Formula, Space group, Case, Theory, Result, experiment
cubic Laves phase Au2Na, -, -, PBEsol, Poisson's ratio (Voigt–Reuss–Hill average) 0.336; polycrystalline longitudinal elastic wave velocity vl 3.347 km s⁻¹; polycrystalline transverse sound velocity 1.663 km s⁻¹; Debye temperature from elastic constants 205.6 K, -
rock-salt BrRb, No. 225, at 3 GPa, PBEsol, Poisson's ratio (Voigt–Reuss–Hill average) 0.364, "BrRb (Fm-3m) at ambient pressure: Poisson's ratio = 0.296 (298 K, adiabatic, Hill average of single-crystal elastic constants, ultrasonic)"
fcc Ca, Fm-3m, -, LDA, Poisson's ratio (Voigt–Reuss–Hill average) 0.322; polycrystalline longitudinal elastic wave velocity vl 4.087 km s⁻¹; polycrystalline transverse sound velocity 2.095 km s⁻¹; Debye temperature from elastic constants 207.9 K, "Poisson's ratio = 0.31 (fcc, polycrystal), longitudinal speed of sound = 4180 m/s (fcc (A1), 348 K), transverse speed of sound = 2.49 km/s, Debye temperature = 234 K (calorimetric, low-temperature limit, T to 0 K)"
orthorhombic AlAsInP, No. 25, -0.5% biaxial strain in the (001) plane, PBEsol, Poisson's ratio (Voigt–Reuss–Hill average) 0.289; polycrystalline longitudinal elastic wave velocity vl 5.238 km s⁻¹; polycrystalline transverse sound velocity 2.851 km s⁻¹; Debye temperature from elastic constants 328.8 K, -
cubic TaW7, No. 229, -, PBEsol, Poisson's ratio (Voigt–Reuss–Hill average) 0.288; polycrystalline longitudinal elastic wave velocity vl 5.178 km s⁻¹; polycrystalline transverse sound velocity 2.823 km s⁻¹; Debye temperature from elastic constants 373.0 K, -
L12 TaRh3, Pm-3m, -, PET-OMAD-S (machine-learned potential), Poisson's ratio (Voigt–Reuss–Hill average) 0.262; polycrystalline longitudinal elastic wave velocity vl 5.728 km s⁻¹; polycrystalline transverse sound velocity 3.251 km s⁻¹; Debye temperature from elastic constants 444.5 K, -
orthorhombic PtRuW2, No. 25, -, PBEsol, Poisson's ratio (Voigt–Reuss–Hill average) 0.282; polycrystalline longitudinal elastic wave velocity vl 5.436 km s⁻¹; polycrystalline transverse sound velocity 2.995 km s⁻¹; Debye temperature from elastic constants 405.1 K, -
CsCl-type CsI, Pm-3m, -, PBEsol, Poisson's ratio (Voigt–Reuss–Hill average) 0.244; polycrystalline longitudinal elastic wave velocity vl 2.229 km s⁻¹; polycrystalline transverse sound velocity 1.297 km s⁻¹; Debye temperature from elastic constants 119.6 K, "Poisson's ratio = 0.27 (cubic, 293 K, polycrystal average from single-crystal data), longitudinal speed of sound = 2.225 km/s (CsCl type, 286 K, Hill average of single-crystal elastic constants, ultrasonic pulse), transverse speed of sound = 1.267 km/s (CsCl structure, polycrystal, derived from elastic constants and density, VRH average), Debye temperature = 127 K (CsCl type, 298 K)"
3C-GaP, -, -, PBEsol, Poisson's ratio (Voigt–Reuss–Hill average) 0.241; polycrystalline longitudinal elastic wave velocity vl 6.115 km s⁻¹; polycrystalline transverse sound velocity 3.573 km s⁻¹; Debye temperature from elastic constants 434.1 K, "Poisson's ratio = 0.307 (zincblende), longitudinal speed of sound = 6.3 km/s, transverse speed of sound = 3.75 km/s, Debye temperature = 450 K (zincblende)"
Cu3Au-type Pt3Sn, -, -, PBEsol, Poisson's ratio (Voigt–Reuss–Hill average) 0.367; polycrystalline longitudinal elastic wave velocity vl 4.204 km s⁻¹; polycrystalline transverse sound velocity 1.927 km s⁻¹; Debye temperature from elastic constants 256.2 K, -
orthorhombic CuIrW2, No. 25, -, PBEsol, Poisson's ratio (Voigt–Reuss–Hill average) 0.327; polycrystalline longitudinal elastic wave velocity vl 5.071 km s⁻¹; polycrystalline transverse sound velocity 2.574 km s⁻¹; Debye temperature from elastic constants 354.8 K, -
cubic CTi, -, at 12 GPa, PBE, Poisson's ratio (Voigt–Reuss–Hill average) 0.230; polycrystalline longitudinal elastic wave velocity vl 10.53 km s⁻¹; polycrystalline transverse sound velocity 6.237 km s⁻¹; Debye temperature from elastic constants 962.6 K, "CTi (Fm-3m) at ambient pressure: longitudinal speed of sound = 10.12 km/s (ceramic, ultrasonic pulse-echo), transverse speed of sound = 6.1 km/s (ceramic, 96% dense, pulse-echo ultrasonic), Debye temperature = 845 K (calorimetric, per gram-atom basis, average or preferred value, low-temperature heat capacity); CTi (face centered cubic, Fm-3m) at ambient pressure: Poisson's ratio = 0.19"
cubic perovskite RbZnF3, Pm-3m, -, PBEsol, Poisson's ratio (Voigt–Reuss–Hill average) 0.294; polycrystalline longitudinal elastic wave velocity vl 5.099 km s⁻¹; polycrystalline transverse sound velocity 2.754 km s⁻¹; Debye temperature from elastic constants 381.2 K, -
rock-salt SnTe, Fm-3m, -, PBEsol, Poisson's ratio (Voigt–Reuss–Hill average) 0.228; polycrystalline longitudinal elastic wave velocity vl 3.684 km s⁻¹; polycrystalline transverse sound velocity 2.186 km s⁻¹; Debye temperature from elastic constants 229.5 K, "Poisson's ratio = 0.3 (ultrasonic pulse echo), longitudinal speed of sound = 3005 m/s, transverse speed of sound = 1750 m/s (ultrasonic pulse echo), Debye temperature = 175 K (cubic NaCl, calorimetric, three-dimensional Debye fit, 50 K to room temperature)"
A15 SnZr3, -, -, PBEsol, Poisson's ratio (Voigt–Reuss–Hill average) 0.326; polycrystalline longitudinal elastic wave velocity vl 4.740 km s⁻¹; polycrystalline transverse sound velocity 2.407 km s⁻¹; Debye temperature from elastic constants 288.6 K, -
perovskite F3KMg, No. 221, -, PBEsol, Poisson's ratio (Voigt–Reuss–Hill average) 0.234; polycrystalline longitudinal elastic wave velocity vl 6.559 km s⁻¹; polycrystalline transverse sound velocity 3.863 km s⁻¹; Debye temperature from elastic constants 546.5 K, "Poisson's ratio = 0.233 (cubic perovskite, 293 K, Hill average of single-crystal elastic constants, ultrasonic pulse), longitudinal speed of sound = 6.669 km/s (perovskite, single crystal, 293 K, Hill average of single-crystal constants, ultrasonic pulse), transverse speed of sound = 3.938 km/s (perovskite, single crystal, 298 K, Hill average of single-crystal constants, ultrasonic pulse), Debye temperature = 556.5 K (perovskite, single crystal, 293 K, from elastic constants, from Hill average velocities, ultrasonic pulse)"